formula  space group  system  theory  remark  result  expt.
C10H10BiBr5N2  P-1  -  HSE06  -  computed band gap 2.26 eV  -
BiGaO2S  P4mm  -  LDA  -  lowest optical phonon at the zone centre (negative if imaginary) 119.1 cm⁻¹  -
SnEu2O4  Pbam  -  r²SCAN  -  elastic constant (C11) 217 GPa; elastic constant (C12) 103 GPa; elastic constant (C13) 84.8 GPa; elastic constant (C22) 151 GPa; elastic constant (C23) 84.1 GPa; elastic constant (C33) 197 GPa  -
glassy (ZrO2)0.552(La2O3)0.149(SiO2)0.161(TiO2)0.138  -  -  r2SCAN+rVV10  a learned potential made the glass  harmonic heat capacity (500 K) 0.532 J/(g K); harmonic heat capacity (600 K) 0.551 J/(g K)  -
BaCuSF  P4/nmm  Mn on Cu's site  r2SCAN with HSE06 band edges  -  transition level above valence band (+1/0) 2.16 eV; transition level below conduction band (+1/0) 0.61 eV; transition level above valence band (0/-1) 2.44 eV  -
glassy La0.51Hf0.49O1.45N0.2  -  -  r2SCAN with HSE06's shift  a learned potential made the glass  computed Tauc gap 3.992 eV; refractive index at 633 nm 2.156  -
La2AuAs  Cmcm  -  r2SCAN+rVV10  -  mean Bader basin volume (La) 23.6 Å³; mean Bader basin volume (Au) 32.3 Å³; mean Bader basin volume (As) 34.8 Å³  -
InSbO3  R-3  -  r2SCAN+rVV10  -  electron density of states mass 5.3 m_e; effective density of conduction states at 300 K 3.1e+20 per cm³; distance to the next conduction band 0.42 eV; hole mass 2.6 m_e; hole density of states mass 8.3 m_e; effective density of valence states at 300 K 6e+20 per cm³  -
Zn4MgS4Se  Imm2  Ga_Mg, 1 in every 5 substituted  DD-r2SCANH  -  computed widest gap near the Fermi level 2.372 eV; computed gap between filled and empty levels 0.995 eV; net spin moment of the cell 1 μB; largest spin moment on one atom 0.281 μB  -
Mn2NiNa2O6  C2/m  -  r2SCAN+U  -  mean spins with what they induce (Ni) 2 μB; mean spins with what they induce (Mn) 3 μB  -
CuGaSnS4  I-4  -  r²SCAN  -  mean Bader basin volume (Cu) 14.1 Å³; mean Bader basin volume (Ga) 12.5 Å³; mean Bader basin volume (Sn) 18.5 Å³; mean Bader basin volume (S) 27.2 Å³  -
CeSr2Tl3Se6  C2/m  -  r2SCAN+rVV10  -  electrons per atom (filled shells, Se 4p) 4.8; band centre from the Fermi level (filled shells, Se 4p) -1.58 eV  -
normal spinel Mg2TiO4  Fd-3m  -  r²SCAN  -  bulk modulus 167 GPa  bulk modulus = 148 GPa (cubic inverse spinel, powder, 300 K, high-pressure XRD)
Sr2RuO5  Pnma  -  PBEsol+U  has imaginary modes; without LO-TO splitting  top optical phonon 740 cm⁻¹  -
C14H6Cl2CuN2O8  P-1  -  HSE06  -  sizes of the largest moments within atomic spheres (Cu) 0.75 μB  -
wollastonite-2M (monocalcium silicate)  -  (100)-oriented surface, O termination above Si, 2 O and O, from the bulk band edges  r²SCAN  -  surface ionization energy 8.34 eV  -